r2SCAN+rVV10 run on lithium tetrahydridoborate (LiBH4) (Cc) finished: density = 0.75 g/cm³, cohesive energy = 3.24 eV/atom [measured: LiBH4 (Pnma): density 0.67 g/cm³]
PBEsol run on rock-salt NaF (Fm-3m) finished: density = 2.782 g/cm³, mean distance to the nearest neighbour = 2.323 Å, lattice constant a = 4.646 Å, mean distance from the Na site to its 6 nearest neighbours = 2.323 Å [measured: density 2.79 g/cm³ (cubic, single crystal, 298 K), a = 4.62 Å (298 K)]
PBE run on magnesium tungsten boride Mg3W2B10 (Cmmm) finished: density = 6.78 g/cm³, energy above competing phases = -42 meV/atom, cohesive energy = 5.84 eV/atom, states at Fermi level = 0.22 per eV per atom
PBE run on Cr3BC (Cmcm) finished: density = 6.45 g/cm³, energy above competing phases = 38 meV/atom, cohesive energy = 5.54 eV/atom, states at Fermi level = 0.82 per eV per atom
r2SCAN+rVV10 run on thallium palladium chloride TlPdCl3 (Pm-3m) finished: density = 5.94 g/cm³, energy above competing phases = 0 meV/atom, cohesive energy = 3.08 eV/atom, states at Fermi level = 0.22 per eV per atom
r2SCAN run on rhodium manganese antimonide Rh2MnSb (I4/mmm) finished: density = 10.38 g/cm³, cohesive energy = 4.66 eV/atom, states at Fermi level = 0.32 per eV per atom
r2SCAN run on palladium titanium fluoride PdTiF8 (Imm2) finished: density = 4.05 g/cm³, energy above competing phases = 11 meV/atom, cohesive energy = 4.06 eV/atom
r2SCAN run on sodium platinum arsenide NaPt2As2 (P2_1/m) finished: density = 9.74 g/cm³, cohesive energy = 4.08 eV/atom, states at Fermi level = 0.43 per eV per atom
r2SCAN+rVV10 run on La-Mg-Pd compound LaMgPd (P-62m) finished: density = 6.30 g/cm³, energy above competing phases = -10 meV/atom, cohesive energy = 4.13 eV/atom, states at Fermi level = 0.71 per eV per atom
r2SCAN run on potassium platinum germanide KPt4Ge2 (R-3m), without spin polarization finished: density = 11.36 g/cm³, cohesive energy = 4.93 eV/atom, states at Fermi level = 0.348 per eV per atom
r2SCAN run on strontium palladium bismuth phosphide SrPd9Bi2P3 (P6_3/mmc) finished: density = 8.93 g/cm³, energy above competing phases = 57 meV/atom, cohesive energy = 4.10 eV/atom, states at Fermi level = 0.42 per eV per atom
r2SCAN run on yttrium germanide YGe2 (I4_1/amd) finished: density = 5.99 g/cm³, energy above competing phases = 121 meV/atom, cohesive energy = 4.53 eV/atom, states at Fermi level = 0.34 per eV per atom